Calculated properties

* BaFCl [P4/nmm], -0.5% biaxial strain in the (100) plane: DFT-PBEsol εs 8.8
* CaAg [Cmcm]: PBEsol with the coupling to phonons Sommerfeld coefficient 4.10 mJ/(mol K²)
* zinc blende BeTe, at 2 GPa: DFT-PBEsol cell length a 5.554 Å, ρ_calc 5.296 g/cm³, average nearest-neighbor distance 2.405 Å, minimum first-shell coordination distance d_min of Be 2.405 Å, largest Be–ligand distance in the first coordination shell 2.405 Å, volume change -3.068 %; vs measured: BeTe (F-43m) at ambient pressure: density = 5.09 g/cm³; BeTe (sphalerite, F-43m) at ambient pressure: a = 5.61 Å
* BaAgVO4 [P-3m1]: r2SCAN+U ρ_calc 5.41 g/cm³, decomposition energy (negative if stable) 139 meV atom⁻¹
* tetragonal Zn2MgO3 [No. 119], +3% uniaxial strain parallel to [001]: B3LYP computed min. direct gap 3.540 eV; vs measured: Zn2MgO3 (alloy, P63mc): band gap = 3.99 eV (film, optical transmission)
* hexagonal Ni3MgB2 [No. 180]: DFT-r2SCAN ΔHf -0.39 eV/atom
* orthorhombic AuSc2 [No. 62], (013) face: DFT (LDA) work function φ 3.83 eV
* monoclinic Mn4LiO8 [No. 8]: r2SCAN+U+rVV10 ρ_calc 4.36 g/cm³, decomposition energy (negative if stable) 50 meV atom⁻¹
* tetragonal CaRbCl2F [No. 123]: DFT-r2SCAN ρ_calc 2.73 g/cm³, decomposition energy (negative if stable) 46 meV atom⁻¹, E_coh 4.22 eV/atom
* trigonal ScCuSe2 [No. 156], temperature: 300: PET-MAD, anharmonic (SCPH), on a structure that the potential relaxed and DFT didn't minimum static SCPH frequency in the supercell at 300 K with a machine-learning interatomic potential 37 cm-1, SCPH static frequency of the lowest cell-doubling phonon at 300 K with an MLIP 37 cm-1, static frequency of the lowest Γ-point optical phonon, if polar, at 300 K from SCPH with a machine-learned potential 80 cm-1, anharmonicity metric σA (MLFF-based SCPH, T = 300 K) 0.30, SCPH phonon free energy at 300 K using a machine learning interatomic potential -29.9 meV atom⁻¹, dynamical stabilization temperature (SCPH, machine-learned potential) 0.0 K
* cubic RhTh [No. 221], (110) face: r2SCAN+rVV10 surface formation energy 1.08 J m⁻²
* triclinic Hg2PbSeS2 [No. 1]: HSE06+D3 mean atomic volume 25.1 A^3/atom
* hexagonal ScLaO3 [No. 187]: PET-OMAD-S (machine-learned potential) modulus of rigidity (Hill average) 37.43 GPa, Hill-averaged Young's modulus 102.1 GPa, stiffness matrix element C11 160.6 GPa, stiffness matrix element C12 112.0 GPa, stiffness matrix element C13 64.24 GPa, stiffness matrix element C33 347.4 GPa
* trigonal PtK2F6 [No. 164]: DFT-PBE ρ_calc 4.44 g/cm³, decomposition energy (negative if stable) 6 meV atom⁻¹, E_coh 3.74 eV/atom
* Ti2CGe MAX phase [P63/mmc], +3% biaxial strain in the (0001) plane: DFT-r2SCAN near-Fermi-level density of states (DOS, window half-width ≈ 0.2 eV) 0.426 states/eV per atom, energy relative to the unstrained structure 24.03 meV atom⁻¹, direction-averaged in-plane stress σip (positive for tension) 9.224 GPa
* tetragonal HfOSe [No. 129]: DFT-r2SCAN ΔHf -2.56 eV/atom
* spinel In2CdO4: r2SCAN+U ρ_calc 6.93 g/cm³, decomposition energy (negative if stable) -17 meV atom⁻¹; vs measured: density = 6.92 g/cm³ (spinel, powder)
* NiWMoAl [F-43m]: EAM (force field) lowest optical phonon frequency at Γ (imaginary shown as negative) 157.8 cm-1
* trigonal AlBaSiH [No. 156], ε = -2.4% along [0001], all other strain components zero: PBE0@PBE computed energy gap 1.67 eV
* cubic TaKO3 [No. 221], ε_biax = -2.4% in the (001) plane: DFT-PBE mean atomic volume 12.5 A^3/atom; vs measured: unstrained TaKO3 (Pm-3m): volume = 12.69 Å³/atom (298 K, diffraction)
* Ge3N4 [P31c], +2% biaxial strain in the (0001) plane, other dimensions held: DFT-r2SCAN energy relative to the unstrained structure 12.52 meV atom⁻¹, direction-averaged in-plane stress σip (positive for tension) 8.275 GPa
* Mn4Fe5Co [P4/nmm]: DFT-r2SCAN mean atomic volume 12.4 A^3/atom
* LiMoO3F [P21/m]: DFT-HSE06 total magnetic moment per atom 0.00 μ_B/atom
* wurtzite ZnS [No. 186]: PW91 (remark: without LO-TO splitting) highest optical phonon frequency at Γ 327 cm-1; vs measured: ZnS (F-43m): highest zone-centre phonon = 276.9 cm⁻¹ (inelastic neutron scattering at room temperature)
* trigonal Te [No. 152]: r2SCAN+D3(BJ) computed min. direct gap 0.327 eV; vs measured: band gap = 0.32 eV (hexagonal, electrical conductivity)
* monoclinic ordered Hf0.5Ti0.5Cl2 [No. 8]: r2SCAN+D4 ΔHf -1.85 eV/atom
* tetragonal ordered AlP0.5Sb0.5 [No. 115], fixed Al2PAs cell: DFT-HSE06 computed min. direct gap 1.070 eV
* hexagonal ReB2, +1% uniaxial strain parallel to [0001]: DFT-PBEsol mean strain normal to the load axis -0.145 %
* hexagonal Cu2La [No. 191], +2.4% uniaxial strain parallel to [0001]: DFT-PBEsol bulk resistivity at room temperature 17.3 μΩ-cm
* tetragonal CrSrF4 [No. 140]: r2SCAN+U fit to orders, mean field MFA Curie temperature from a fit to different magnetic orderings 8 K
* orthorhombic IrVAs [No. 62]: DFT-r2SCAN ρ_calc 11.79 g/cm³, decomposition energy (negative if stable) 139 meV atom⁻¹, E_coh 5.35 eV/atom
* hexagonal Ho2SbTe [No. 187]: r2SCAN+rVV10 mean atomic volume 29.4 A^3/atom